## LiMg₄Ru₂H₁₃ (P6₃/mmc)
r2SCAN meta-GGA results
calculated smallest valence-to-conduction band separation at the same k-point: 3.51 eV

## C₅H₄I₂OS₂ (C2/c)
rVV10 results
cell volume per atom: 15.9 Å^3/atom

## YPTe (Pnma)
r2SCAN meta-GGA results
Te 5p orbital occupancy per atom: 4.5
normalized first moment of the occupied Te 5p projected density of states about EF: -2.76 eV

## SrCaMgAsP (Cmc2₁)
HSE06 hybrid DFT results
calculated smallest valence-to-conduction band separation at the same k-point: 1.97 eV
calculated Eg (with SOC): 1.73 eV

## Sn4GeTe5 (R-3m)
DFT-LDA results
formation energy: -0.25 eV per atom

## CdCl2-type CoCl₂
B3LYP results
remark: it relaxed far from the starting structure
calculated energy band gap: 4.11 eV
observed: optical gap 3.35 eV (single crystal, charge-transfer absorption edge)

## La6TiNbBi10 (P-31m)
PET-OMat-S (machine-learned potential) results
formation energy: -0.73 eV per atom

## Nb2AuC (P63/mmc)
PET-OMAD-S (machine-learned potential) results
shear modulus (VRH average): 73.52 GPa
isotropic Young's modulus in the Voigt–Reuss–Hill (VRH) scheme: 195.2 GPa
elastic constant C11: 277.4 GPa
elastic constant C12: 124.8 GPa
elastic constant C13: 148.7 GPa
elastic constant C33: 308.6 GPa